DFT results

pyrite-type ruthenium disulphide (RuS2), external pressure of 9 GPa
functional: GGA-PBEsol
lowest optical-branch frequency at the BZ center (negative for an imaginary mode): 188.0 cm⁻¹
linear CTE α_avg (300 K): 4.609 ×10⁻⁶ K⁻¹
thermodynamic Grüneisen parameter γth at 300 K: 1.384
constant-pressure heat capacity (Cp) at 300 K: 60.54 J/(mol K)
standard entropy at 298.15 K: 52.17 J/(mol K)
experimental value: RuS2 (Pa-3) at ambient pressure: heat capacity = 14.861 cal/(mol K) (298 K); RuS2 (pyrite type, Pa-3) at ambient pressure: standard entropy = 54.4 J/(mol K) (298 K)

BiFS (Pnma, No. 62)
functional: r²SCAN+rVV10
heat capacity at 50 K and constant volume: 22.5 J/(mol K)
heat capacity at 100 K and constant volume: 45.0 J/(mol K)
heat capacity at 200 K and constant volume: 64.2 J/(mol K)
heat capacity at 298 K and constant volume: 69.6 J/(mol K)
heat capacity at 600 K and constant volume: 73.5 J/(mol K)
heat capacity at 1000 K and constant volume: 74.4 J/(mol K)

B2Ti2V (P4/mbm, No. 127)
functional: PBEsol+DMFT
γel: 15.765 mJ/(mol K²)

non-crystalline (SnO2)0.86(In2O3)0.075(SiO2)0.065
functional: r²SCAN+rVV10
remark: a learned potential made the glass
vibrational contribution to the entropy at 300 K: 2.38 k_B per atom
ZPE: 69.9 meV atom⁻¹

titanium mononitride (TiN) (P-6m2, No. 187)
functional: PBEsol+DMFT
γel: 8.710 mJ/(mol K²)
experimental value: TiN (Fm-3m): Sommerfeld coefficient = 2.5 mJ/(mol K²) (low-temperature specific heat)

Al2Ba3Sn4 (C2/m, No. 12)
functional: r²SCAN
distance to the convex hull: 0.0 meV atom⁻¹
cohesive energy Ec: 3.55 eV per atom
DOS at EF: 0.06 per eV per atom
Sommerfeld parameter γ from the bare DOS at EF: 1.35 mJ/(mol K²)
calculated density: 5.34 g/cc
E_form (SOC): -0.623 eV per atom

eta-N2Ti3
functional: PBEsol+DMFT
γel: 9.150 mJ/(mol K²)

Bi2Li3Tb (P-3m1, No. 164)
functional: PET-OMat corrected by r²SCAN, by thermodynamic integration
melting temperature from a DFT-corrected interatomic potential: 1432 K
latent heat of melting from a potential corrected by density functional theory: 90.6 kJ/mol
volume change on melting (DFT-corrected potential): 10.0 %

CoHfIrZr (F-43m, No. 216)
functional: PBEsol+DMFT
remark: not the ground state
γel: 21.180 mJ/(mol K²)

Hf4Ir3V (I4/mmm, No. 139)
functional: r²SCAN
distance to the convex hull: 62 meV atom⁻¹
cohesive energy Ec: 7.23 eV per atom
DOS at EF: 0.60 per eV per atom
Sommerfeld parameter γ from the bare DOS at EF: 11.28 mJ/(mol K²)
calculated density: 16.1 g/cc
E_form (SOC): -0.806 eV per atom

MgO8Rh3Zn2 (R-3m, No. 166)
functional: r²SCAN
distance to the convex hull: 0.0 meV atom⁻¹
cohesive energy Ec: 4.58 eV per atom
DOS at EF: 0.13 per eV per atom
Sommerfeld parameter γ from the bare DOS at EF: 4.3 mJ/(mol K²)
calculated density: 6.47 g/cc

AuCa4Ir (C2/c, No. 15)
functional: r²SCAN
distance to the convex hull: 0.0 meV atom⁻¹
cohesive energy Ec: 3.67 eV per atom
DOS at EF: 0.49 per eV per atom
Sommerfeld parameter γ from the bare DOS at EF: 6.90 mJ/(mol K²)
calculated density: 5.42 g/cc
E_form (SOC): -0.518 eV per atom

CrSb2Ti6 (Amm2, No. 38)
functional: PBEsol+DMFT
γel: 23.715 mJ/(mol K²)

AlO6Pb2Ta (Fm-3m, No. 225)
functional: GGA-PBEsol
average ε∞: 6.582
linear CTE α_avg (300 K): 13.58 ×10⁻⁶ K⁻¹
thermodynamic Grüneisen parameter γth at 300 K: 2.771
constant-pressure heat capacity (Cp) at 300 K: 207.3 J/(mol K)
standard entropy at 298.15 K: 262.7 J/(mol K)
zero-frequency electronic refractive index (directional average): 2.566

Pd3V (Pm-3m, No. 221), uniaxial strain ε = +4.5% along [001]
functional: PBEsol+DMFT
remark: doubtful: differences from other cells or methods may come from unequal k-meshes, smearings or other settings
γel: 72.40 mJ/(mol K²)

TiV2, (110)-cut slab, ≈9 Å thick, Ti → Zr substitution at the outermost Ti sites
functional: PBEsol+DMFT
γel: 16.278 mJ/(mol K²)

LaSe2 (I4/mmm)
functional: r²SCAN+rVV10
distance to the convex hull: 53 meV atom⁻¹
cohesive energy Ec: 5.20 eV per atom
DOS at EF: 0.15 per eV per atom
Sommerfeld parameter γ from the bare DOS at EF: 1.05 mJ/(mol K²)
calculated density: 6.43 g/cc

AlAu3Sn (C2/m, No. 12)
functional: r²SCAN
distance to the convex hull: 78 meV atom⁻¹
cohesive energy Ec: 3.59 eV per atom
DOS at EF: 0.36 per eV per atom
Sommerfeld parameter γ from the bare DOS at EF: 4.25 mJ/(mol K²)
calculated density: 11.54 g/cc
E_form (SOC): -0.177 eV per atom

Cs2La2PaSe6 (C2/m)
functional: r²SCAN+rVV10
S_vib at 50 K: 92 J/(mol K)
S_vib at 100 K: 220 J/(mol K)
S_vib at 200 K: 389 J/(mol K)
S_vib at 298 K: 495 J/(mol K)
S_vib at 600 K: 684 J/(mol K)
S_vib at 1000 K: 824 J/(mol K)

rhodium(III) oxide hydroxide (RhO(OH)) (Pmn2_1, No. 31)
functional: r²SCAN
S_vib at 50 K: 1.2 J/(mol K)
S_vib at 100 K: 7.2 J/(mol K)
S_vib at 200 K: 25.2 J/(mol K)
S_vib at 298 K: 43.6 J/(mol K)
S_vib at 600 K: 89.6 J/(mol K)
S_vib at 1000 K: 132.0 J/(mol K)

FeNb6Ni (I4/mmm, No. 139)
functional: r²SCAN
distance to the convex hull: 101 meV atom⁻¹
cohesive energy Ec: 5.96 eV per atom
DOS at EF: 0.84 per eV per atom
Sommerfeld parameter γ from the bare DOS at EF: 15.92 mJ/(mol K²)
calculated density: 8.53 g/cc

BiIn3Sn2 (P2_1/m, No. 11)
functional: r²SCAN
distance to the convex hull: 71 meV atom⁻¹
cohesive energy Ec: 2.62 eV per atom
DOS at EF: 0.45 per eV per atom
Sommerfeld parameter γ from the bare DOS at EF: 6.36 mJ/(mol K²)
calculated density: 7.77 g/cc
E_form (SOC): 0.043 eV per atom

Ca3IrO6 (P2_1/c, No. 14)
functional: r²SCAN
S_vib at 50 K: 12 J/(mol K)
S_vib at 100 K: 49 J/(mol K)
S_vib at 200 K: 133 J/(mol K)
S_vib at 298 K: 205 J/(mol K)
S_vib at 600 K: 357 J/(mol K)
S_vib at 1000 K: 479 J/(mol K)

γ-manganese(IV) oxide (MnO2) (C2/m, No. 12)
functional: r²SCAN+U
heat capacity at 50 K and constant volume: 2.4 J/(mol K)
heat capacity at 100 K and constant volume: 12.6 J/(mol K)
heat capacity at 200 K and constant volume: 35.7 J/(mol K)
heat capacity at 298 K and constant volume: 51.0 J/(mol K)
heat capacity at 600 K and constant volume: 67.2 J/(mol K)
heat capacity at 1000 K and constant volume: 72.0 J/(mol K)
experimental value: MnO2 (phase not stated): heat capacity = 54.1 J/(mol K) (298 K)

Pt2ZrSi (Cmcm)
functional: r²SCAN
distance to the convex hull: 0.0 meV atom⁻¹
cohesive energy Ec: 6.57 eV per atom
DOS at EF: 0.37 per eV per atom
Sommerfeld parameter γ from the bare DOS at EF: 3.48 mJ/(mol K²)
calculated density: 13.13 g/cc
E_form (SOC): -1.121 eV per atom

CoIrSi (P4/nmm)
functional: r²SCAN
distance to the convex hull: 115 meV atom⁻¹
cohesive energy Ec: 5.88 eV per atom
DOS at EF: 0.63 per eV per atom
Sommerfeld parameter γ from the bare DOS at EF: 4.47 mJ/(mol K²)
calculated density: 12.48 g/cc
E_form (SOC): -0.358 eV per atom

non-crystalline Si0.78B0.22O0.849N0.694
functional: r²SCAN+rVV10
remark: a learned potential made the glass; the cells have voids
vibrational contribution to the entropy at 300 K: 1.37 k_B per atom
ZPE: 114 meV atom⁻¹

tetragonal barium molybdate(VI) (BaMoO4)
functional: r²SCAN+U, quasi-harmonic to first order, at constant pressure, with the electrons' part, if any
heat capacity at constant pressure at 300 K (r2SCAN+U): 117.6 J/(mol K)
experimental value: heat capacity = 118.4 J/(mol K) (298.15 K, low-temperature calorimetry)

AsErSe (Pnma, No. 62)
functional: r²SCAN
S_vib at 50 K: 12.0 J/(mol K)
S_vib at 100 K: 40.5 J/(mol K)
S_vib at 200 K: 83.7 J/(mol K)
S_vib at 298 K: 111.9 J/(mol K)
S_vib at 600 K: 163.2 J/(mol K)
S_vib at 1000 K: 201.3 J/(mol K)

Ga3Ni8Ti (Immm, No. 71)
functional: r²SCAN, harmonic
first phonon band gap edge ratio from r2SCAN (upper/lower, 1 when there is no gap): 1
DFT-r2SCAN zero point energy: 35.8 meV atom⁻¹
S_vib(298 K, r2SCAN): 348 J/(mol K)
volumetric heat capacity at 298 K in the harmonic approximation (r2SCAN): 3.34 MJ/(m³·K)

Rh3Y (P6_3/mmc, No. 194)
functional: r²SCAN
distance to the convex hull: 0.0 meV atom⁻¹
cohesive energy Ec: 5.71 eV per atom
DOS at EF: 0.81 per eV per atom
Sommerfeld parameter γ from the bare DOS at EF: 7.64 mJ/(mol K²)
calculated density: 9.65 g/cc

Fe4AuGeC2 (P-6m2)
functional: PBEsol+DMFT
γel: 99.52 mJ/(mol K²)